Simulation summary

With LDA, we obtain for zinc selenide (ZnSe) a computed smallest direct gap of 1.384 eV. Experiment gives it a band gap of 2.7 eV (p-type).
With HSE03, we obtain for orthorhombic MgGeV2O8 (Amm2) a computed smallest direct gap of 1.898 eV.
With GW (G₀W₀@PBE), we obtain for GaAl2N3 (P-3m1) a computed smallest direct gap of 5.478 eV. In experiments on GaAl2N3 (alloy, P63mc), the band gap is 4.87 eV (film, optical transmittance and reflectance).
With BLYP, we obtain for rhombohedral RbO3Br (R3m) ((0001) plane strained biaxially by +0.5%) (remark: doubtful: it relaxed to a cell whose proportions differ from the given one's by over 8%) a computed smallest direct gap of 3.506 eV.
Calculations on a sheet of BiSbTe3 (parallel-stacked bilayer, Te on top of Te) with LDA yield a computed smallest direct gap of 0.749 eV.
With HSE03, we obtain for Ag2SiO3 (Cmcm) a computed smallest direct gap of 2.139 eV.
Calculations on rosiaite (lead metaantimonate) with MS2 yield a computed smallest direct gap of 2.539 eV.
With r2SCAN+D3(BJ)-ATM, we obtain for the (11-20) surface of A-type Y2O3 (P-3m1) (5.5 Å film) a computed smallest direct gap of 2.760 eV. Experimentally, bulk Y2O3 (cubic, Ia-3) has a band gap of 5.6 eV.